DFT results

At the r²SCAN + spin-orbit coupling level, gold(I) iodide (AuI) (No. 138) shows a SOC-induced valence-band spin splitting of 0.00 meV, a coefficient α of the SOC-induced valence-band spin splitting of 0.00 eV Å, a spin splitting of the conduction band of 0.00 meV and a SOC-induced spin-splitting parameter α (conduction band) of 0.00 eV Å. At the r2SCAN level, LaNi2Al9 (No. 191) shows an interband contribution to ε_2 at 0.5 eV of 91, an interband contribution to ε_2 at 0.75 eV of 53, an interband contribution to ε_2 at 1 eV of 33, an interband contribution to ε_2 at 1.25 eV of 34, an interband contribution to ε_2 at 1.5 eV of 39 and an interband contribution to ε_2 at 2 eV of 30. At the r²SCAN+rVV10 level, La2NF2 (P-3m1) shows a visible light transmission (VLT) through a 10 nm film of 84 %, a spectral extent of optical hyperbolicity of 1.11 eV and a mean interband ε″ (800–2500 nm) of 2.2. According to HSE06, PbCdSnS3 (P3m1) (+1.5% biaxial strain in the (0001) plane, other dimensions held) has a minimum optical phonon frequency ω_min at the Γ point (imaginary modes negative) of 14.76 cm⁻¹. According to PBEsol+D3(BJ), In2Al2P3As (No. 115) (+3% [110] uniaxial strain) has a minimum optical phonon frequency ω_min at the Γ point (imaginary modes negative) of 45.36 cm⁻¹. According to r²SCAN with HSE06 band edges, Co replacing Ti in PZT 50/50 (Pb2ZrTiO6) (No. 160) (remark: further charges may be stable) has a number of unpaired electrons per defect of charge +2 of 3, a number of unpaired electrons per defect of charge +1 of 2, a number of unpaired electrons per defect of charge 0 of 1, a number of unpaired electrons per defect of charge -1 of 0.00 and a number of unpaired electrons per defect of charge -2 of 3. According to band alignment in G0W0 (on r²SCAN's bands), the ordered Mg0.75Zn0.25Te(110) surface (No. 121) has a G0W0 ionization potential of the most stable surface of 6.97 eV and a surface electron affinity from one-shot GW of 3.30 eV. At the HSE06 + spin-orbit coupling level, electrons in Tl2P2S6 (Immm) shows a maximum power factor per unit relaxation time (PF/τ) at 300 K of 14 ×10¹⁰ W/(m K² s), a maximum power factor per unit relaxation time (PF/τ) at 600 K of 28 ×10¹⁰ W/(m K² s) and a maximum power factor per unit relaxation time (PF/τ) at 900 K of 35 ×10¹⁰ W/(m K² s). According to r²SCAN+rVV10, KScGe2Br8 (No. 2) has a distance to the convex hull of 52 meV atom⁻¹, a cohesive energy of 3.32 eV atom⁻¹ and a mass density of 3.87 g/cm3. At the r2SCAN level, Pt8GaAl2 (Immm) shows a main component V_zz of the EFG tensor at Ga of 5.01 ×10²¹ V/m², a Ga quadrupolar asymmetry parameter η_Q of 0.31, a magnitude of the Ga quadrupole coupling constant of 20.7 MHz, a highest nuclear quadrupole resonance frequency of gallium of 10.5 MHz, a main component V_zz of the EFG tensor at Al of -0.38 ×10²¹ V/m² and an Al quadrupolar asymmetry parameter η_Q of 0.59. At the r2SCAN level, SmOs2 (No. 194) shows a mean Bader atomic volume of samarium of 16.2 Å^3 and a mean Bader atomic volume of osmium of 19.4 Å^3. According to PET-OMAD-S (machine-learned potential), LaAuGa6 (P4/mmm) (at 5 GPa) has a minimum optical phonon frequency ω_min at the Γ point (imaginary modes negative) of 24.84 cm⁻¹. According to r2SCAN, NaSrBO3 (P21/c) (at 300 K) has a phonon frequency at 50% of cumulative κ_lat (grain size 100 nm) of 72 cm⁻¹ and a phonon frequency at 90% of cumulative κ_lat (grain size 100 nm) of 265 cm⁻¹. According to r2SCAN, Ca(AsF6)(BF4) (No. 62) has an electron DOS mass m_de of 1.3 m₀, a N_C (300 K) of 3.5e+19 cm^-3, an E_CB2 − E_CB1 of 0.23 eV, a hole effective mass of 20 m₀, a m_h* (DOS) of 11 m₀ and a N_v at 300 K of 9.4e+20 cm^-3. According to HSE06 + spin-orbit coupling, iridium disulfide (IrS2) (No. 62) has a thermoelectric power of the undoped crystal at 600 K with density-of-states scattering of -417 μV K⁻¹. At the r2SCAN level, Mn3SnC (No. 221) shows a largest local moment of 3.07 μB, a μ_0M_s of 0.00 T, an absolute spin polarisation at the Fermi level of 0.00 % and a magnetic energy difference ΔE = E_other − E_FM (lowest-energy other order) of -84 meV per magnetic atom. Experiment gives it an ordered moment of 2.5 μB (cubic antiperovskite, for Mn, 6 K, neutron powder diffraction) and a saturation moment per atom of 0.234 μB (cubic antiperovskite, powder, 5 K, SQUID magnetization). According to r²SCAN+rVV10, TlCeSe2 (No. 166) has an elastic stiffness C11 of 73.0 GPa, an elastic stiffness C12 of 23.1 GPa, an elastic stiffness C13 of 30.0 GPa, an elastic stiffness C33 of 61.5 GPa, an elastic stiffness C44 of 26.6 GPa and an elastic stiffness C14 of 11.3 GPa. According to r2SCAN, ZrTi2InN (No. 123) has an ω_p of 1.86 eV, an rms band velocity at the Fermi level of 2.26 ×10⁵ m/s, an electrical resistivity times electron MFP of 35.0 ×10⁻¹⁶ Ω m², a min. plasma freq. of 1.81 eV, a maximum plasma frequency of 1.94 eV and a best-axis ρλ of 34.5 ×10⁻¹⁶ Ω m². According to r²SCAN+rVV10, zinc indium sulfide (ZnIn2S4) (No. 160) has a mean net atomic charge of Zn from Bader analysis of 0.96 e, a mean net atomic charge of In from Bader analysis of 1.38 e and a mean net atomic charge of S from Bader analysis of -0.93 e. At the HSE06 level, Na2ZnSnO4 (No. 10) shows a theoretical bandgap of 3.38 eV. According to HSE06, RbNaCu2F8 (No. 82) has a theoretical bandgap of 3.58 eV. According to r²SCAN+U, RbPuRuO6 (No. 74) has an absolute local spin moment on Pu including SOC of 2.01 μB, an absolute local spin moment on Ru including SOC of 1.21 μB and a net spin magnetic moment including spin–orbit interaction of 1.92 μB per formula unit. At the GW (G0W0@r²SCAN) level, Pb3Y2MoO9 (No. 164) shows a theoretical bandgap of 2.86 eV. According to PBEsol, V5Se4 (I4/m) has an atomic volume of 15.4 A^3/atom. At the r2SCAN level, WCo3Al2 (P4/mmm) (-1.5% biaxial strain in the (001) plane) shows a minimum optical phonon frequency ω_min at the Γ point (imaginary modes negative) of 126.5 cm⁻¹. At the r2SCAN level, ScZr3C2S2 (No. 156) shows an interband contribution to ε_2 at 3 eV of 9.3 and an interband contribution to ε_2 at 5 eV of 7.9. At the HSE06 level, SrCu2O4 (No. 88) shows a theoretical largest eigenvalue gap in the neighborhood of the Fermi level of 2.338 eV and a theoretical gap between the highest occupied and lowest unoccupied levels of 2.338 eV. According to r2SCAN, gallium monoxide (GaO) (No. 71) (calculated at 300 K) has a median free path of the heat carriers of 100 nm, a median velocity of the phonons responsible for heat conduction of 3.2 km/s and a median heat-carrier lifetime of 26 ps. According to HSE06, AgTi2Te4 (P-1) has a theoretical bandgap of 0.10 eV. According to r2SCAN, amorphous tungsten-aluminum alloy (70 at.% W and 30 at.% Al) (remark: a learned potential made the glass; some cells are partly ordered; this method failed its lab check) has a total thermal conductivity (300 K) of 4.46 W/mK, a κ_el(300 K) of 4.00 W/mK and a κ_ph at 300 K of 0.46 W/mK. According to r²SCAN shifted to the HSE06 gap, Na4In3GaS8 (No. 166) has a theoretical absorption onset energy minus bandgap of 0.78 eV, a lowest photon energy with direct absorption coefficient α_dir ≥ 10 μm⁻¹ of 4.05 eV, a direct absorption coefficient at 589 nm of 0.00 per μm and a limiting efficiency of a 0.5-micrometre-thick solar cell based on the direct absorption spectrum of 4.3 %. At the r2SCAN level, Ca3ZnO4 (Pmn21) shows a G-modulus of 30.9 GPa, a Young's modulus of 83.5 GPa, a ν of 0.35, a mass density of 3.43 g/cm3, a modulus of hydrostatic compression of 94.7 GPa and a universal elastic anisotropy (A_U) of 3.1.